* Na8SnP4 (Fd-3m), at 300 K: r²SCAN median mean free path of heat carriers 26 nm, v_median of heat-carrying phonons 2.3 km/s, median lifetime of the phonons responsible for heat conduction 10 ps
* Ba3P3N7 (P2/c): r²SCAN total (electronic + ionic) dielectric constant 13.1
* Cs2NaTaTeSe3 (Cm): r²SCAN direction-averaged hole mass m_h (harmonic mean) 1.110 m_e, highest Gamma-point phonon wavenumber of the calculated cell 277.5 1/cm, mixing enthalpy with respect to I-42m Cs2NaTaSe4 and I-42m Cs2NaTaTe4 -1.068 meV atom⁻¹
* NiAuGa4 intermetallic (P4/mmm): r²SCAN density of states at the Fermi energy 0.32 per eV per atom
* Co3Al2Si3O12 (Ia-3d): PET-OMat, Reuss's bound at 300 K, on a structure that the potential relaxed and DFT didn't B_0 157 GPa
* calcium neptunium rhodium phosphide CaNpRh5P2 (P4/mmm): r²SCAN calcium 3d density of states at the Fermi energy per eV per calcium atom 0.13, neptunium 6d density of states at the Fermi energy per eV per neptunium atom 0.22, neptunium 5f density of states at the Fermi energy per eV per neptunium atom 0.49, rhodium 4d density of states at the Fermi energy per eV per rhodium atom 0.34, phosphorus 3p density of states at the Fermi energy per eV per phosphorus atom 0.20
* TiMnCo4 intermetallic (F-43m): r²SCAN (remark: metallic, and in good metals electrons carry most of the heat) Pugh's ductility index (B/G) 3.22, longitudinal acoustic velocity 5.66 km/s, transverse wave speed c_T 2.66 km/s, mean sound speed 2.99 km/s, θ_D 386 K, κ_L,min 1.1 W/mK
* Fe3Pd4 intermetallic (C2/m), (31-1) surface: r²SCAN vacuum work function 4.68 eV
* molybdite (molybdic oxide): HSE06 calculated smallest direct band-gap energy E_g,dir 4.24 eV, calculated band-gap energy (incl. SOC) 3.28 eV; vs lab value: band gap = 3.0 eV (orthorhombic layered); MoO3 (orthorhombic alpha-MoO3, Pnma): smallest direct gap = 3.2 eV (nanostructure, diffuse reflectance spectroscopy)
* ScNi5Al7 intermetallic (Imm2): r²SCAN G-modulus 92.4 GPa, E 229 GPa, lateral contraction ratio ν 0.24, volumetric mass density 5.04 g/cc, bulk modulus B 146 GPa, Ranganathan–Ostoja-Starzewski anisotropy index 0.19
* P21/m TaS3 (10-2) deposited on P63/mmc Al5C3N (0001): r2SCAN+rVV10 (remark: this method failed a lab check: work of separation) work of separation (WoS) 0.37 J/m^2
* HfCoRh4Zn2 intermetallic (P4/mmm): r²SCAN B_0 203 GPa
* radium titanium tantalum oxide Ra2TiTaO6 (I4/mmm): r2SCAN+U E_hull 0.0 meV atom⁻¹, volumetric mass density 9.11 g/cc, heat of formation with spin-orbit effects included -3.286 eV atom⁻¹
* BaWO4 (P21/c): r²SCAN effective mass of holes at 2° to the a-axis 5.0 m_e, effective mass of holes in the b direction 6.5 m_e, hole effective mass at 2° from the c* axis 14 m_e
* WSeTe on PbFI: r2SCAN+rVV10 with HSE06 band edges CBO (WSeTe relative to PbFI) 1.03 eV
* lithium iodide (P63mc): HSE06 calculated band gap 5.40 eV; vs lab value: LiI (P63mc): optical gap = 6.12 eV (film, exciton spectrum)
* a-Si0.4N0.4O0.2, As-on-O substitution, site-averaged: HSE06 (remark: this method failed its lab check in oxides; a learned potential made the glass) (+/0) donor level above the valence band 1.47 eV, (+/0) donor level below the conduction band 3.21 eV, (0/−) acceptor level above the valence band 2.16 eV, (0/−) acceptor level below the conduction band 2.52 eV, (+/−) transition level above the valence band 1.82 eV, (+/−) transition level below the conduction band 2.87 eV
* SrAl2Te4 (I422): r2SCAN and r2SCAN+rVV10 (remark: signs depend on the cell's orientation) electro-optical coefficient r41 -0.11 pm/V
* nickel platinum fluoride NiPtF6 (R-3), at 300 kelvin: r2SCAN+U wavenumber below which modes carry 50% of the heat in a polycrystal with 100 nm grains 73 1/cm, wavenumber below which modes carry 90% of the heat in a polycrystal with 100 nm grains 188 1/cm
* ruthenium phosphide RuP3 (P-1), at 600 kelvin: r²SCAN κ_ph 15 W/mK, lattice thermal conductivity κ_pure of isotopically pure material 15 W/mK, κ_L at 100 nm grain size 8.7 W/mK, lattice thermal diffusivity α_L 5.8 mm²/s, isochoric heat capacity per unit volume 2.56 MJ/(m³ K), heat-capacity-weighted anharmonic linewidth (% of frequency) 0.58
* 3C-SiC (110) with a PtTe2 overlayer: r2SCAN with HSE06 band edges (remark: this method failed its lab check) electron barrier height 0.71 eV, hole barrier height 1.51 eV
* KCo2RhCl8 (R-3): r2SCAN+U+rVV10 site-projected magnetic moment of Co 2.54 μB, site-projected magnetic moment of Rh 0.04 μB
* Cu2ICl (I-42d): r²SCAN E_hull 55 meV atom⁻¹, cohesive energy 2.94 eV atom⁻¹, volumetric mass density 5.21 g/cc, heat of formation with spin-orbit effects included -0.347 eV atom⁻¹
* rocksalt caesium chloride (Fm-3m): r2SCAN+rVV10 (remark: without LO-TO splitting) top zone-centre optical mode 110 1/cm; vs lab value: CsCl (Pm-3m): highest zone-centre phonon = 101 cm⁻¹ (film, far-infrared transmission)
* arsenic dioxide (P-1), at 600 kelvin: r2SCAN+rVV10 phonon thermal conductivity in the a direction inside one 100 nm grain 2.7 W/mK, lattice thermal conductivity κ_L of an individual 100 nm crystallite along the b axis 1.3 W/mK, grain-interior phonon thermal conductivity parallel to c at 100 nm grain size 3.5 W/mK
* Y2Mg3Pd2 intermetallic (C2/m): r²SCAN unscreened Drude plasma frequency ħω_p 3.89 eV, lowest bare plasma energy over all polarisations 2.89 eV, lowest plasmon frequency 11.54 eV, localised surface plasmon Q factor (−ε_1/ε_2) for 633 nm light 0.70, solar absorptance at zero transmittance 35 %, T_lum (film thickness 10 nm) 34 %
* iron aluminum silicide Fe3Al2Si4 (Cmcm): r²SCAN density of states within about 0.4 eV of the Fermi energy 0.263 states/eV per atom
* barium iridium fluoride Ba8IrF2 (C2/m): r2SCAN+rVV10 (remark: metallic, and in good metals electrons carry most of the heat) Pugh's ductility index (B/G) 2.02, longitudinal acoustic velocity 2.17 km/s, transverse wave speed c_T 1.19 km/s, mean sound speed 1.32 km/s, θ_D 108 K, κ_L,min 0.19 W/mK
* calcium copper gold arsenide Ca2Cu4AuAs3 (P-4m2): r²SCAN ε′(633 nm) -1.7, ε″(633 nm) 15
* FePd2Ag intermetallic (R3m): r²SCAN 400–700 nm absorption cross section per volume of a sphere in water in the small-particle limit 18 μm²/μm³, 700–1350 nm absorption cross section per volume of a sphere in water in the small-particle limit 5.2 μm²/μm³
* BaTe2O6 (Cmcm): r2SCAN+rVV10 B_0 93 GPa; vs lab value: bulk modulus = 88 GPa (synchrotron X-ray diffraction in a diamond-anvil cell)
* Cu2CdGeSe3S (Cm), missing S atom, optimal growth conditions for forming the defect: r2SCAN with HSE06 band edges (remark: further charges may be stable) E_form (E_F at midgap) 1.48 eV